Computed values

With r²SCAN, we obtain for CrCo₆Ga in Fm3̄m a maximum local magnetic moment of 3.04 μB, a magnetization of 0.69 T, an unsigned degree of spin polarisation at EF of 79 % and an energy by which FM order is favored over the best competing order of -37.9 meV per magnetic atom.

Calculations on La₅Sn₂O₁₂ in C2/m with r²SCAN yield a maximum local magnetic moment of 0.15 μB, a magnetization of 0.04 T and an unsigned degree of spin polarisation at EF of 97 %.

Calculations on FeVMoO₇ in P1̄ with r2SCAN+U+rVV10 yield a maximum local magnetic moment of 3.99 μB, a magnetization of 0.00 T and an energy by which FM order is favored over the best competing order of -6 meV per magnetic atom. In the lab, FeVMoO7 (P-1) shows an ordered moment of 4 μB (for Fe, at 4 K, by neutron diffraction).

With r²SCAN, we obtain for LiCa₃O in Pm3̄m a maximum local magnetic moment of 0.15 μB, a magnetization of 0.00 T, an unsigned degree of spin polarisation at EF of 0.00 % and an energy by which FM order is favored over the best competing order of -4 meV per magnetic atom.

Calculations on Ba₄Ni₅Ti₄O₂₀ in P3m1 with r2SCAN+U yield a maximum local magnetic moment of 1.67 μB, a magnetization of 0.00 T and an energy by which FM order is favored over the best competing order of -39.8 meV per magnetic atom.

With r2SCAN+U+rVV10, we obtain for MnFe₃In₂O₉ in Cmcm a maximum local magnetic moment of 3.85 μB, a magnetization of 0.07 T and an energy by which FM order is favored over the best competing order of -184 meV per magnetic atom.

Calculations on Cu₃Ti₄O₁₂ in Immm with r2SCAN+U yield a maximum local magnetic moment of 0.69 μB.

Calculations on Fe₃Si in Pm3̄n with r²SCAN yield a maximum local magnetic moment of 2.64 μB, a magnetization of 1.91 T, an unsigned degree of spin polarisation at EF of 12 % and an energy by which FM order is favored over the best competing order of 175 meV per magnetic atom. In experiments on Fe3Si (Fm-3m), the ordered moment is 1.2 μB (for Fe) and the saturation magnetisation is 1.24 T.

Calculations on MoCo in P2₁/m with r²SCAN (remark: the magnetic order is undecided) yield a maximum local magnetic moment of 1.93 μB, a magnetization of 0.78 T, an unsigned degree of spin polarisation at EF of 29 % and an energy by which FM order is favored over the best competing order of 0.0 meV per magnetic atom.

Calculations on NiAlO2 in C222 with r2SCAN+U yield a maximum local magnetic moment of 1.05 μB, a magnetization of 0.00 T and an energy by which FM order is favored over the best competing order of -6 meV per magnetic atom.

With r2SCAN+U, we obtain for MgNiO₂ in Fd3̄m a maximum local magnetic moment of 1.70 μB, a magnetization of 0.63 T and an energy by which FM order is favored over the best competing order of 1 meV per magnetic atom.

Calculations on Cs(O₂)₂Cl in I4/mmm with r²SCAN yield a maximum local magnetic moment of 0.57 μB, a magnetization of 0.00 T and an energy by which FM order is favored over the best competing order of -7 meV per magnetic atom.

With r²SCAN, we obtain for ZrFe₂Cu in I4/mmm (remark: the magnetic order is undecided) a maximum local magnetic moment of 2.76 μB, a magnetization of 0.00 T, an unsigned degree of spin polarisation at EF of 0.00 % and an energy by which FM order is favored over the best competing order of -2 meV per magnetic atom.

With r²SCAN, we obtain for DyCr6Ge6 in Amm2 (remark: 4f moments left out) a maximum local magnetic moment of 2.82 μB, a magnetization of 0.00 T, an unsigned degree of spin polarisation at EF of 0.00 % and an energy by which FM order is favored over the best competing order of -244 meV per magnetic atom.

With r2SCAN+rVV10, we obtain for NiFe2Se3 in Pmmn a maximum local magnetic moment of 3.02 μB, a magnetization of 0.00 T, an unsigned degree of spin polarisation at EF of 0.00 % and an energy by which FM order is favored over the best competing order of -213 meV per magnetic atom.

With r²SCAN, we obtain for Mn₆AgGeN₂ in P4/mmm a maximum local magnetic moment of 3.33 μB, a magnetization of 0.00 T and an unsigned degree of spin polarisation at EF of 13 %.

Calculations on UNbO₅ in P2₁/c with r²SCAN yield a maximum local magnetic moment of 0.83 μB, a magnetization of 0.00 T and an energy by which FM order is favored over the best competing order of -2.3 meV per magnetic atom.

With r2SCAN+U, we obtain for Sr₁₆Sc₇CrW₈O₄₈ in P1̄ (remark: the magnetic order is undecided) a maximum local magnetic moment of 2.36 μB, a magnetization of 0.06 T and an energy by which FM order is favored over the best competing order of -21 meV per magnetic atom.

With r2SCAN+rVV10, we obtain for LaSi in Cmcm a maximum local magnetic moment of 0.16 μB, a magnetization of 0.00 T, an unsigned degree of spin polarisation at EF of 0.00 % and an energy by which FM order is favored over the best competing order of -14 meV per magnetic atom.

With r2SCAN+U, we obtain for Y₂Cu₂O₅ in P6̄2m a maximum local magnetic moment of 0.66 μB, a magnetization of 0.00 T and an energy by which FM order is favored over the best competing order of -25.6 meV per magnetic atom.

With r2SCAN+rVV10, we obtain for Y2NpO6 in Immm (remark: the magnetic order is undecided) a maximum local magnetic moment of 1.07 μB, a magnetization of 0.10 T and an energy by which FM order is favored over the best competing order of 0.0 meV per magnetic atom.

With r²SCAN, we obtain for Sr3Lu2Fe2Nb2As2N6S in Immm a maximum local magnetic moment of 2.96 μB, a magnetization of 0.00 T, an unsigned degree of spin polarisation at EF of 0.00 % and an energy by which FM order is favored over the best competing order of -306 meV per magnetic atom.

With r²SCAN, we obtain for V₃Fe₅Zn₂ in P4/mmm (remark: the magnetic order is undecided) a maximum local magnetic moment of 2.82 μB, a magnetization of 0.61 T and an unsigned degree of spin polarisation at EF of 20 %.

With r2SCAN+rVV10, we obtain for CuF₂ in P4₁22 a maximum local magnetic moment of 0.72 μB, a magnetization of 0.00 T and an energy by which FM order is favored over the best competing order of -87.1 meV per magnetic atom. As measured, CuF2 (monoclinic distorted rutile, P21/c) has an ordered moment of 0.75 μB (for Cu, neutron powder diffraction).